Simulation summary

With HSE, we obtain for Br₆Cs₂NaYb double perovskite a calculated electronic band gap of 2.63 eV. As measured, NiCl2 (R-3m) has a band gap of 4.7 eV (single crystal, 100 K, photoconductivity). Calculations on CdCl2-type nickel(II) chloride (R3̄m, No. 166) with HSE06+D3 (remark: D3 may have made this false) yield a calculated electronic band gap of 4.24 eV. When CaMoO4 (I41/a) is measured, the band gap is 3.79 eV (tetragonal scheelite, powder, UV-vis diffuse reflectance). With GW (G0W0@r2SCAN), we obtain for scheelite-type CaMoO4 (I41/a) a calculated electronic band gap of 5.53 eV. With HSE, we obtain for C₁₆H₁₂CoN₆S₂ (C2/c, No. 15) a calculated electronic band gap of 3.33 eV. Calculations on Cu₈Eu₃Sn₄ (P6₃mc, No. 186) with r²SCAN yield a calculated electronic band gap of 0.00 eV. With GGA-PBEsol, we obtain for Ba₂LaNbO₆ (I4/m, No. 87) a calculated electronic band gap of 3.10 eV. Calculations on O₁₂WY₆ (R3̄, No. 148) with HSE yield a calculated electronic band gap of 4.70 eV. Calculations on O₄SeSn (Ima2, No. 46) with r²SCAN yield a calculated electronic band gap of 2.83 eV. With r²SCAN, we obtain for CaLaNi₂Si₄ (Amm2, No. 38) a calculated electronic band gap of 0.00 eV. Calculations on C₂H₄ONF (P1̄, No. 2) with r2SCAN+rVV10 yield a calculated electronic band gap of 5.13 eV. Calculations on CdO₅Se₂ (C2/c, No. 15) with HSE yield a calculated electronic band gap of 4.60 eV. With r²SCAN, we obtain for NiPdSrZn (R3m, No. 160) a calculated electronic band gap of 0.00 eV.